Zr2CrWTa4C8 (P-1), (001) biaxial strain, ε = -1.5% by MACE-MPA-0 (machine-learned potential) → total energy per atom referenced to zero strain 10.50 meV/atom, average in-plane normal stress (+ tensile, − compressive) -10.24 GPa
palmierite-type barium orthovanadate, -1.5% [1-100] uniaxial strain by PBEsol → volume per atom 15.4 Å3/atom; vs experiment: unstrained Ba3V2O8 (R-3m): volume = 15.70 Å³/atom (diffraction)